First-principles data

[r²SCAN] gallium aluminum oxide (GaAlO3) (Pna21), T/K = 300: cubic forces at classical thermal displacements percent of harmonic = 13, four phonon percent of heat carrying phonons scattering = 21, tunnelling percent of conductivity = 31
[PBEsol+DMFT at 600 K with a fixed double counting, paramagnetic] neodymium titanium germanide (NdTiGe) (P4/nmm) (remark: 4f levels left out; 4f moments left out): paramagnet's gap by DMFT = 0.0 eV, mass enhancement by DMFT = 1.27, electronic heat capacity coefficient γ by DMFT, per formula unit = 14.7 mJ/(mol K²), largest instantaneous local moment along one axis by DMFT = 1.67 μB, paramagnet's largest lasting local moment along one axis by DMFT = 0.43 μB
[r²SCAN] Ba3La2Ti2Nb2O15 (P-3m1): density = 6.24 g/cm³, energy above competing phases = 28 meV/atom, cohesive energy = 6.66 eV/atom
[r²SCAN] La3NiPd2Sn3 intermetallic (P-62m): unscreened plasma energy of free electrons = 2.00 eV, least unscreened plasma energy over polarisations = 1.56 eV, lowest plasmon = 13.06 eV, sunlight absorbed by an opaque piece = 46 %, daylight through a 10 nm film = 24 %, width of hyperbolic range = 0.00 eV
[r2SCAN+rVV10 shifted to the HSE06 gap] ordered Hf0.5Ti0.5S3 (Pm): refractive index at 589 nm (perpendicular to the ab plane) = 3.00, refractive index at 589 nm (along a) = 3.30, refractive index at 589 nm (along b) = 3.42
[r²SCAN] NaZnPO4 (I-4): quadrupole coupling size (O) = 5.72 MHz, highest NQR line (O) = 1.68 MHz
[r²SCAN] TaPd6Cu intermetallic (P4/mmm): quadrupole coupling size (Cu) = 3.71 MHz, highest NQR line (Cu) = 1.85 MHz
[r²SCAN] lanthanum indium tin germanide (LaInSnGe) (Pmmm): electrons per atom (filled shells, Ge 4s) = 1.5, band centre from the Fermi level (filled shells, Ge 4s) = -7.93 eV, electrons per atom (filled shells, Ge 4p) = 2.5, band centre from the Fermi level (filled shells, Ge 4p) = -2.33 eV
[TASK] AlB4N5 (I-4m2), -1.5% biaxial strain in the (100) plane: electron effective mass = 0.47 electron masses
[PBEsol+DMFT] MnPdGa2 intermetallic (P4/mmm), (110) surface plane, 7.9 Å thick film: largest lasting moment of a d shell in the paramagnet = 2.993 μB, largest instantaneous moment of a d shell = 3.265 μB
[OFR2] strontium (Fm-3m): volume = 54.3 Å³ per atom; vs experimental value: volume 56.32 Å³/atom (diffraction)
[r²SCAN] V4C2AsP (P-6m2): elastic constant (C11) = 380 GPa, elastic constant (C12) = 122 GPa, elastic constant (C13) = 162 GPa, elastic constant (C33) = 387 GPa, elastic constant (C44) = 192 GPa
[r²SCAN] thulium iron germanide (Tm3Fe4Ge4) (Immm): largest spin moment within a sphere without 4f moments = 2.62 μB, best other order less best altermagnet = -182 meV per magnetic atom
[r2SCAN+U+rVV10] InCrBr6 (C2): magnetic moment = 0.00 μB per atom
[r²SCAN] LTON (P21): formation energy = -2.99 eV per atom
[r²SCAN] ordered Cd0.75Hg0.25Te (Fmm2), uniaxial strain ε = +0.75% along [110]: volume = 35.4 Å³ per atom
[r²SCAN] Ge4TeO11 (P-1): formation energy = -1.54 eV per atom
[r²SCAN] calcium iron iridium germanide (CaFeIrGe2) (I-4m2) (remark: doubtful): orbital moment of the most magnetic element = 0.026 μB
[r²SCAN] calcium monoaluminate (P21): formation energy = -3.31 eV per atom; vs experimental value: CaAl2O4 (P21/c): formation enthalpy -3.4369 eV/atom (298 K)
[r2SCAN+U] LiSnVCl6 (P-31c): distance to the next valence band of its spin = 0.33 eV
[PBEsol] La3Li3Bi4 intermetallic (I-43d): formation energy = -0.77 eV per atom
[r2SCAN shifted to the HSE06 gap] Na3ScSb2S6 (C2/m): computed onset above band gap = 0.48 eV, onset of direct absorption at 10 per μm = 2.56 eV, direct absorption at 589 nm = 0.00 per μm, efficiency of an ideal solar cell 0.5 μm thick by direct absorption = 10.1 %
[r2SCAN shifted to the HSE06 gap] sodium rhodium fluoride (Na2RhF6) (P42/mnm): refractive index at 589 nm (across c) = 1.59, refractive index at 589 nm (along c) = 1.61
[r2SCAN with spin–orbit coupling] TaMn2Al5 intermetallic (I4/mmm): orbital moments (spins along c, Ta) = -0.016 μB